G0W0@r²SCAN gives rocksalt calcium sulfide (Fm-3m) (at the r2SCAN geometry) a calculated electronic band gap of 4.45 eV. Experimentally, CaS (Fm-3m) has a band gap of 4.4 eV (indirect). DFT-r2SCAN gives monoclinic ScNi8P2 (C2/m) a calculated electronic band gap of 0.00 eV. rSCAN gives Ta2Nb2AsN3 (Pmm2) (+1.6% biaxial strain in the (001) plane, other dimensions held) a calculated electronic band gap of 0.25 eV. rev-vdW-DF2 gives a (100) slab of monoclinic Pd4AuSn (C2/m) (16.7 Å thick film) a calculated electronic band gap of 0.00 eV. DFT-HSE06 gives C12H12FNO3 (P-1) a calculated electronic band gap of 3.21 eV. SCAN gives monoclinic InAl2P3 (C2/m) (under an applied pressure of 1 GPa) a calculated electronic band gap of 0.81 eV. DFT-HSE06 gives rhombohedral Sb3GaAlN5 (R3m) a calculated electronic band gap of 0.00 eV. DFT-HSE06 predicts that orthorhombic Ag8GeTe6 (Pmn2_1) has a calculated electronic band gap of 0.71 eV. In the lab, Ag8GeTe6 (F-43m) shows an optical gap of 0.47 eV (295 K, absorption edge). DFT-HSE06 predicts that cubic ZnMn2Te4 (Fd-3m) has a calculated electronic band gap of 0.00 eV. DFT-HSE06 gives orthorhombic Ag2GeSe2S (Cmc2_1) a calculated electronic band gap of 1.07 eV. DFT (LDA) gives a (001) film of InVO4 (about 7 Å thick, with Se for the outermost O) a calculated electronic band gap of 0.00 eV. HSEsol predicts that B2 NiMn (Pm-3m) (+1.6% strain along the [110] axis, no transverse cell relaxation) has a calculated electronic band gap of 0.00 eV. Experiment gives unstrained NiMn (L1_0, P4/mmm) a band gap of 0 eV (a metal, no gap). r²SCANh predicts that rhombohedral ScSbNi2O6 (R3) (-0.5% biaxial strain parallel to (11-20)) (remark: not the ground state) has a calculated electronic band gap of 3.90 eV. GW (G0W0@HSE06) gives KMgRhCl6 (P312) a calculated electronic band gap of 4.97 eV. DFT-HSE06 predicts that triclinic YbZn2(PO4)2 (P-1) has a calculated electronic band gap of 1.03 eV. HSE06+D3 gives a two-dimensional (2D) nanosheet of monoclinic RhSeI (P2_1/m) (2L) a calculated electronic band gap of 1.79 eV. QSGW with the vertex predicts that orthorhombic Cs2HgSe2 (Pbam) (cell and ions relaxed in r2SCAN+rVV10) has a calculated electronic band gap of 3.97 eV. As measured, it has an optical gap of 3.0 eV (at an unstated temperature, by diffuse reflectance, on a powder). M08-SO gives trigonal cobalt chloride (P-3m1) a calculated electronic band gap of 7.95 eV. Experimentally, CoCl2 (R-3m) has an optical gap of 3.35 eV (single crystal, charge-transfer absorption edge). DFT-r2SCAN gives KCdInCl6 (P312) a calculated electronic band gap of 4.24 eV. DFT-HSE06 predicts that rhombohedral zirconium tungsten molybdate (R3) has a calculated electronic band gap of 4.39 eV. DFT-r2SCAN gives orthorhombic MnPd2Au3 (Fddd) a calculated electronic band gap of 0.00 eV. DFT-HSE06 predicts that Sc4N2S3 (C2/m) has a calculated electronic band gap of 2.42 eV. r²SCAN+rVV10 gives trigonal La3P2Se (P-3m1) a calculated electronic band gap of 0.00 eV. DFT-HSE06 gives orthorhombic Zn3SSe2 (Imm2) a calculated electronic band gap of 2.68 eV. DFT-HSE06 gives orthorhombic Na4Ba3P4 (Immm) a calculated electronic band gap of 0.91 eV. DFT-HSE06 gives orthorhombic sodium cobalt oxide (Pna2_1) a calculated electronic band gap of 2.96 eV. optB86b-vdW gives monoclinic Li2SO4·H2O (P2_1) a calculated electronic band gap of 5.80 eV. DFT-r2SCAN predicts that tetragonal Ba2ScPd3As4 (P-4m2) has a calculated electronic band gap of 0.00 eV. TASK predicts that hexagonal SrMgPH (P-6m2) (remark: doubtful: the cell's symmetry or starting geometry may have kept it from a lower structure) has a calculated electronic band gap of 2.99 eV. DFT-HSE06 predicts that In2SbP (Cm) has a calculated electronic band gap of 0.51 eV. r²SCAN+U predicts that trigonal BaSrCoF6 (P-31c) has a calculated electronic band gap of 4.09 eV. DFT-HSE06 gives orthorhombic BaSrCa2Sn2 (Pmn2_1) a calculated electronic band gap of 0.65 eV.